{"formula": "monoclinic Li3Cd2AuO6", "sg": "C2/m", "xc": "r2SCAN", "atomic volume [Å³ per atom]": 11}
{"formula": "CaCuZn2Sn", "sg": "Fmm2", "xc": "N12", "remark": "doubtful: it relaxed to a cell whose proportions differ from the given one's by over 8%", "atomic volume [Å³ per atom]": 19}
{"formula": "Mg2O(CN2)", "sg": "C2/m", "xc": "r²SCAN+rVV10", "atomic volume [Å³ per atom]": 10}
{"formula": "cubic ZrPtGe", "sg": "F-43m", "experiment": "ZrPtGe (Pnma): volume 16.91 Å³/atom (295 K, diffraction)", "xc": "r2SCAN", "atomic volume [Å³ per atom]": 20}
{"formula": "orthorhombic BiMoO4", "sg": "Cmcm", "xc": "r2SCAN", "atomic volume [Å³ per atom]": 14}
{"formula": "tetragonal ordered Sc2Ta0.5Nb0.5Co3", "sg": "I4/mmm", "xc": "PBEsol", "atomic volume [Å³ per atom]": 15}
{"formula": "monoclinic Hf5Al2", "sg": "C2/m", "case": "at 6 GPa", "xc": "r²SCAN+rVV10", "atomic volume [Å³ per atom]": 19}
{"formula": "orthorhombic TaMoCo3Al3", "sg": "Pmm2", "xc": "SevenNet-0 (machine-learned potential)", "atomic volume [Å³ per atom]": 14}